## U3Ni4Ge4 (space group Immm)
r²SCAN results
largest atomic moment: 2.30 μB
magnetisation: 0.00 T
size of the spin polarisation at Fermi level: 0.0 %
lead of parallel spins over the best other order: -20 meV per magnetic atom

## VO2F (vanadium dioxyfluoride) (space group P1, #1)
HSE06 results
theoretical least direct gap: 3.18 eV

## tetragonal yttrium dicarbide (space group I4/mmm, #139), -1% uniaxial strain along [001]
PET-OMat-S (machine-learned potential) results
volume: 13.9 Å³ per atom
experiment: unstrained YC2 (I4/mmm): volume 13.95 Å³/atom (diffraction)

## Tl3SrCl5 (space group Cm, #8)
r2SCAN, of the electrons alone results
birefringence: 0.045
refractive index: 1.997

## CsGeI2Br (space group Cm)
r2SCAN+rVV10 results
density: 4.52 g/cm³
energy above competing phases: 4 meV/atom
cohesive energy: 2.88 eV/atom

## ZnC5 (space group P-3m1)
r2SCAN+rVV10 results
width of the hyperbolic range of photon energy: 0.47 eV
chroma C*: 10
lightness L*: 57
redness a*: 7
yellowness b*: -7
least plasma energy over polarisations: 0.00 eV

## Cu2SeTe (space group P-6m2)
PBEsol results
lowest optical phonon at the zone centre (negative if imaginary): 87.60 cm⁻¹

## PaReO6 (space group R-3, #148)
r²SCAN results
volume: 15.4 Å³ per atom